Calculated properties

Formula; Space group; Theory; Log moment slope with log volume; Hydrostatic bulk modulus [GPa]; expt.
Fe14SiZn; P4/mmm; r²SCAN; 0.73; 163; -
NiTe2 (nickel ditelluride); Pa-3; r²SCAN; 4.20; 49.6; NiTe2 (P-3m1): bulk modulus 53.3 GPa (synchrotron powder XRD at room temperature)
AlMnZr; Amm2; r²SCAN; 1.16; 97.5; -
Mn2NiSn3; Cmmm; r²SCAN; 1.25; 71.1; -
Al2CoCuIr2V2; P-4m2; r²SCAN; 0.06; 221; -
Sb3Sn3Ti10; P-62m; r²SCAN; 2.71; 115; -
NiPd4Pt; C2/m; r²SCAN; 0.88; 192; -
Y2Ni2Se; R-3m; r²SCAN; 0.52; 91.3; -
EuIrSn2; Cmcm; r²SCAN; 0.03; 73.2; -
Bi2Ti6Zn; P-62m; r²SCAN; 11.6; 102; -
Mn7O12Y; Im-3; r2SCAN+U; 0.30; 201; -
MnRh2Sb; I4/mmm; r²SCAN; 0.32; 183; -
FePd6Ti; P4/mmm; r²SCAN; 0.01; 191; -
alpha-cerium trialuminide; P6_3/mmc; r²SCAN; 1.36; 58.4; bulk modulus 41 GPa (high-pressure equation of state)
Ga2SY4; C2/m; r²SCAN; 0.31; 67.1; -
CoIr3O12Sr4; P-1; r2SCAN+U; 0.04; 166; -